Calculated properties

HfPt3Se6Te2 in P3m1, neutral Pt_Te (site 1 of 2), 36 atoms per supercell / HSE06+D3(BJ) / density of states within about 0.4 eV of the Fermi level: 0.116 states/eV per atom
K3ScAs2 in Ibam, (010) surface / r²SCAN / surface energy: 0.23 J/m²
Th4AgHg in I422 / r²SCAN+rVV10 / density: 12.09 g/cm³ / energy above competing phases: 17 meV/atom / cohesive energy: 5.02 eV/atom / states at Fermi level: 1.38 per eV per atom
2H-WSe2 in P63/mmc, holes / r²SCAN+SOC (remark: The undoped crystal's own electrons and holes change the coefficient by 10 μV/K or more up to 10¹⁸ per cm³ at 900 K, and the second set's often at heavier doping and lower temperature too. Those values hang on the gap, and on giving electrons and holes the same relaxation time. r2SCAN usually makes a gap too narrow. HSE06 gives these bands a gap of 1.40 eV) / highest power factor over relaxation time (with a coefficient of at least 100 microvolt per K, 300 K): 10 ×10¹⁰ W/(m K² s)
Rb3Li2ZnF9 in P-3m1 / r²SCAN / calculated whole band gap of the insulating spin: 7.99 eV
La2MnPt6B in R-3m / r²SCAN / resistivity times mean free path along worst axis: 47.1 ×10⁻¹⁶ Ω m²
Y3Pd4In7 in C2/m / r²SCAN / width of hyperbolic range: 0.00 eV / mean interband ε2 from 800 to 2500 nm: 49
Ca4MnN4 in P-1 / r²SCAN / gap slope with pressure: -19.4 meV/GPa / calculated gap slope with log volume: 1.79 eV / calculated least direct gap slope with log volume: 1.93 eV / log moment slope with log volume: 0.43 / hydrostatic bulk modulus: 92.3 GPa
Tl2HfSe3(001) slab in P21/m, top layer half a plane of Tl, then Se, from the bulk band edges / HSE / surface electron affinity: 2.98 eV
glassy Ge0.12Si0.15Se0.73 / r²SCAN+rVV10 (remark: a learned potential made the glass) / density: 3.828 g/cm³ / Young's modulus: 13.833 GPa / mean coordination: 2.543 / mean bond length: 2.334 Å / formation energy: -0.252 eV/atom
Sr5Te4Se in I4/mmm / r²SCAN+rVV10 / formation energy: -2.09 eV per atom
Pt2Ni3B2 in C2/m / LDA (VWN) / calculated band gap: 0.00 eV
HfGe2O6 in C2/c / r²SCAN / density: 5.52 g/cm³ / energy above competing phases: 72 meV/atom / cohesive energy: 5.87 eV/atom
Dy2OS2 in Pnma, Mg_Dy, Wyckoff site 4c, atomic coordinates 0.16, 0.25, 0.76 / r²SCAN with HSE06 band edges (remark: further charges may be stable) / emission width at 300 K (electron capture at charge 0): 0.53 eV
ScPd2Ag in P4/mmm, at the lattice parameters of ScPd2Cu / r²SCAN / resistivity at 300 K: 11.0 μΩ cm
C15 CaAl2 in Fd-3m / optB88-vdW / volume: 21.1 Å³ per atom [experiment: volume = 21.49 Å³/atom (diffraction)]
Hg3Cd8CrTe12 in P1 / r²SCAN+rVV10 (remark: the magnetic order is undecided) / net magnetic moment: 0.17 μB per atom
V3S2Se4 in P-3m1 / r²SCAN+D3(BJ) / lowest optical phonon at the zone centre (negative if imaginary): 25.97 cm⁻¹
C2H4O in P21/c / r²SCAN+rVV10 / energy above hull: 363 meV/atom / cohesive energy: 4.13 eV/atom / density: 1.27 g/cm³
Ti4Ta2Ge5 in Ibam / r²SCAN / formation energy: -0.58 eV per atom
YSc2Al in P4/mmm / r²SCAN / absorption of a small sphere in water (400 to 700 nm): 24 μm²/μm³ / absorption of a small sphere in water (700 to 1350 nm): 4.5 μm²/μm³
Sr2YCu2GaO7 in Ima2 / r²SCAN / energy above hull: 0.0 meV/atom / cohesive energy: 5.31 eV/atom / density: 5.67 g/cm³ [experiment: density = 5.678 g/cm³ (single crystal, 153 K, X-ray density, single-crystal X-ray diffraction)]
Ca2BiF in P21/c, V_Ca, site multiplicity 4, Wyckoff letter e, coordinates 0.04 0.24 0.38 / r²SCAN+rVV10 with HSE06 band edges (remark: further charges may be stable) / emission width at 300 K (electron capture at charge -1): 0.38 eV
Y2Ir4AlGe3 in P-4m2 / r²SCAN / mean interband ε2 from 800 to 2500 nm: 31
ZrSnS2Te2 in P-3m1, neutral Te vacancy, 24-atom cell / N12 / density of states within about 0.4 eV of the Fermi level: 0.463 states/eV per atom
BiSb3Te6 in R-3m, interstitial Sb, in the growth that favours it most / r²SCAN+rVV10 with HSE06 band edges (remark: further charges may be stable) / formation energy with Fermi level in mid gap: 1.86 eV
CaZn2P2 in P-3m1 / RPBE / formation energy: -0.70 eV per atom
CaPtZn11 in C2/m / r²SCAN / electrons per atom (filled shells, Pt 5d): 9.4 / band centre from the Fermi level (filled shells, Pt 5d): -3.80 eV / electrons per atom (filled shells, Zn 3d): 10 / band centre from the Fermi level (filled shells, Zn 3d): -7.71 eV
RhCu3 in I4/mmm / MS-B86bl / density of states within about 0.2 eV of the Fermi level: 0.696 states/eV per atom / mean Fermi velocity: 2.167 10⁵ m/s
V2RhPd in P4/mmm / r²SCAN+SOC / magnetic anisotropy constant: 0.33 MJ/m³ / magnetic anisotropy energy: 0.057 meV per magnetic atom
BaAg3In4 in P4/mmm / r²SCAN / volume: 25.8 Å³ per atom
PbAl2O4 in Ama2 / r²SCAN (remark: signs depend on the cell's orientation) / ions' part of the Pockels coefficient (r51): -3.04 pm/V / ions' part of the Pockels coefficient (r42): 1.02 pm/V / ions' part of the Pockels coefficient (r13): -1.15 pm/V / ions' part of the Pockels coefficient (r23): -1.00 pm/V / ions' part of the Pockels coefficient (r33): 1.14 pm/V